When electron carriers in Bi2S6Sr5Te2 (P-3m1) is calculated with r²SCAN+SOC (remark: The undoped crystal's own electrons and holes change the coefficient by 10 μV/K or more up to 10¹⁸ per cm³ at 600 K and up to 10¹⁸ at 900 K, and the second set's often at heavier doping and lower temperature too. Those values hang on the gap, and on giving electrons and holes the same relaxation time. r2SCAN usually makes a gap too narrow. HSE06 gives these bands a gap of 0.61 eV), the Seebeck coefficient at 300 K and a carrier concentration of 1e+18 cm⁻³ is -300 μV K⁻¹, the Seebeck coefficient at 300 K and a carrier concentration of 1e+19 cm⁻³ is -108 μV K⁻¹ and the Seebeck coefficient at 300 K and a carrier concentration of 1e+20 cm⁻³ is -38 μV K⁻¹.
When the (01-12) surface of SrHf2N3 (P-3m1) is calculated with DFT (r2SCAN), the work function is 1.85 eV.
We ran DFT (r2SCAN) on SrCu3Si (P4/nmm) and found that its Cu 3d orbital occupancy per atom is 9.8, its DOS-weighted average of E − EF over occupied Cu 3d states is -3.32 eV, its Si 3p orbital occupancy per atom is 3.7 and its DOS-weighted average of E − EF over occupied Si 3p states is -3.36 eV.
We ran r²SCAN with HSE06 band edges on interstitial oxygen in monoclinic bismuth oxide (at the defect's most favorable μ limit) and found that its ΔHf (EF = E_VBM + Eg/2) is 1.15 eV.
We ran r²SCAN+rVV10 on GaGeS3 (C2/m) and found that its C46 is 1.7 GPa.
When Mg2YZn3 (P4/mmm) is calculated with DFT (LDA), the volume per atom is 17.8 Å³ per atom.
When MoRu2Ti (P4/mmm) (+1.6% equibiaxial strain in (100)) is calculated with DFT (PBEsol), the volume per atom is 14.5 Å³ per atom.
When Cu3TaSe2Te2 (Cmm2) is calculated with DFT (r2SCAN), the K0 is 35 GPa.
We ran r²SCAN+rVV10 on C8H2Cl2N2O2 (Pnma) and found that its hull distance is 306 meV atom⁻¹, its cohesive energy per atom is 5.39 eV per atom and its density is 1.77 g/cc.
We ran DFT (r2SCAN) on the IPS2Zn4 (1 0 2) surface (I-42m) and found that its surface energy is 0.46 J/m².
We ran DFT (r2SCAN) on Ba2CaIrO6 (Fm-3m) and found that its lattice vibrational free energy at 50 K is 55 meV atom⁻¹, its lattice vibrational free energy at 100 K is 52 meV atom⁻¹, its lattice vibrational free energy at 200 K is 38 meV atom⁻¹, its lattice vibrational free energy at 298 K is 16 meV atom⁻¹, its lattice vibrational free energy at 600 K is -90 meV atom⁻¹ and its lattice vibrational free energy at 1000 K is -288 meV atom⁻¹.
When lanthanum stannate pyrochlore is calculated with DFT (r2SCAN), the Fröhlich polaron constant α of conduction electrons is 1.63, the conduction-band polaron binding energy is 103 meV, the polaron effective mass m*p (electron) is 0.49 m_e, the hole Fröhlich parameter αh is 3.46, the binding energy of the hole polaron is 225 meV and the hole-polaron mass m_pol is 4.3 m_e.
When SrCu4P2 (R-3m) is calculated with DFT (r2SCAN), the Sr 4d contribution to N(EF) in states per eV per Sr atom is 0.47, the Cu 3d contribution to N(EF) in states per eV per Cu atom is 0.075 and the P 3p contribution to N(EF) in states per eV per P atom is 0.21.
When double perovskite InO6OsSr2 is calculated with DFT (r2SCAN), the Os–O nearest-neighbor distance is 1.97 angstrom, the In–O nearest-neighbor distance is 2.14 angstrom and the Sr–O nearest-neighbor distance is 2.50 angstrom.
When a neutral scandium vacancy in Ru5ScY4 (P4/mmm) (scandium-rich environment) is calculated with DFT (r2SCAN) (remark: ends as Ru on Sc's site beside a vacancy of Ru), the unrelaxed E_form is 5.63 eV and the total magnetic moment change ΔM is 0.0 μ_B.
When Rb2Si2O5 (C2/c) is calculated with DFT (r2SCAN), the density is 3.24 g/cc. Measurements on Rb2Si2O5 (amorphous) find a density of 3.275 g/cm³.
We ran PET-OMat-S (machine-learned potential) on a neutral Mg vacancy (site 4 of 7) in Mg14NiSn (Amm2) (32-atom cell, from the pure elements) and found that its ΔEf is 0.80 eV.
We ran r²SCAN shifted to the HSE06 gap+SOC on AsCl6K2Tl (R3) and found that its real part of the refractive index at 589 nm with the electric field perpendicular to c is 2.15 and its nc(589 nm) is 2.12.
When corundum-type indium oxide is calculated with DFT (r2SCAN), the specific heat (300 K) is 0.363 kJ/(kg K).
We ran PET-MAD-S 1.6+D3(BJ) (machine-learned potential) on C5H3Br2N (Fmm2) and found that its volume per atom is 14.4 Å³ per atom.
We ran DFT (r2SCAN) on AlCuNi2 (I-4m2) and found that its formation enthalpy is -0.31 eV per atom. Experiment gives AlCuNi2 (alloy, Pm-3m) a formation enthalpy of -155.6 kJ/mol (high-temperature direct reaction calorimetry).
When Cr3Se8Sn2 (C2/m) is calculated with DFT (r2SCAN) (remark: metallic, and in good metals electrons carry most of the heat), the B/G ratio is 1.44, the longitudinal sound velocity vL is 3.84 km s⁻¹, the vt is 2.31 km s⁻¹, the Debye sound velocity vD is 2.55 km s⁻¹, the θD is 265 K and the minimum lattice thermal conductivity is 0.57 W/m-K.
When AsCa2Rh3 (R-3m) is calculated with DFT (PBEsol), the density of states within about 0.2 eV of the Fermi energy is 0.526 states/eV per atom, the arithmetic mean of the Voigt and Reuss shear moduli is 53.03 GPa, the modulus of elasticity (Hill average) is 140.1 GPa, the C11 is 220.2 GPa, the C12 is 77.71 GPa and the C13 is 87.57 GPa.
When amorphous Ca68Ti20La12 is calculated with DFT (r2SCAN) (remark: a learned potential made the glass; the alloy has partly unmixed; some cells are partly ordered; this method failed its lab check), the κ_tot(300 K) is 5.42 W/m-K, the electronic part of the thermal conductivity (κel) at 300 K is 5.08 W/m-K and the vibrational thermal conductivity at 300 K is 0.35 W/m-K.
When C4Mo2NbSi (P3m1) (P3m1-ordered, unlike-pair fraction 20%) is calculated with PET-OMat-S (machine-learned potential), the volume per atom is 12.6 Å³ per atom.
When P63mc BeO(11-20) on Fm-3m BaS(100) is calculated with r²SCAN+rVV10 with HSE06 band edges, the valence band lineup (BeO measured from BaS) is -2.60 eV and the conduction band lineup (BeO measured from BaS) is 3.93 eV.
We ran DFT (PBEsol) on a neutral cobalt vacancy in Al5Co (I4/mcm) (cell size N_atoms = 24) and found that its density of states within about 0.4 eV of the Fermi energy is 0.357 states/eV per atom.
We ran DFT (r2SCAN) on Cr23C6-type B6Fe23 (Fm-3m) and found that its K0 is 191 GPa.
We ran r²SCAN+rVV10 on the ilmenite-type CaSnO3(01-12)/4H SiC(0001)B interface, coincidence cell 2 and found that its work of separation is 2.28 J/m², its shortest distance across the interface is 1.58 angstrom and its interface dipole barrier is -1.43 eV.
When AuBaGa2Ge (I4mm) is calculated with DFT (r2SCAN), the formation enthalpy is -0.58 eV per atom.
We ran DFT (r2SCAN) on BaGaPd2 (R-3m) and found that its unit-cell parameter a is 4.419 angstrom, its density is 7.376 g/cc and its mean NN distance is 2.773 angstrom.
We ran r²SCAN with HSE06 band edges on a nitrogen vacancy in Ga2InN3 (Cmc2_1) (4a position, fractional coordinates 0, 0.19, 0.59, equilibrated with the crystal's decomposition phases) and found that its ΔHf (EF = E_VBM + Eg/2) is 1.39 eV.